Computed values

monoclinic KH2PO3S (#8) | r2SCAN | electronic band gap at the r2SCAN level without SOC: 5.28 eV
orthorhombic Ba2Pd3Si5 (#72) | r2SCAN | occupation n_5p per Ba atom: 5.9 | barium 5p band centre (filled states only, Fermi level at zero): -13.09 eV | occupation n_4d per Pd atom: 9.3 | palladium 4d band centre (filled states only, Fermi level at zero): -3.64 eV | occupation n_3p per Si atom: 3.0 | silicon 3p band centre (filled states only, Fermi level at zero): -3.26 eV
hexagonal Ti2AlN (#194) | r2SCAN | shear modulus: 130 GPa | Young modulus: 311 GPa; vs measured: shear modulus = 112 GPa (ultrasonic pulse echo), Young's modulus = 277 GPa (211 MAX phase)
NiPdPt4 (P4/mmm) | r2SCAN | volume dependence of the magnetic moment, ∂ln m/∂ln V: 1.22 | bulk modulus −V(∂P/∂V): 242 GPa
Pd2AuGa2 (P4/mbm) | r2SCAN | DOS at the Fermi level: 0.30 per eV per atom
BaSb2O6 (Fddd) | r2SCAN | Sb NQCC (absolute value): 83.6 MHz | maximum antimony nuclear quadrupole resonance (NQR) frequency: 23.0 MHz
Hf2AuAl (I4/mmm) | SCAN+rVV10 | density of states N(E) averaged over approximately E_F ± 0.2 eV: 0.808 states/eV per atom | average v_F: 4.555 10⁵ m/s
rhombohedral Pd12Te (#148) | PBEsol | magnetization M: 0.00 μB/atom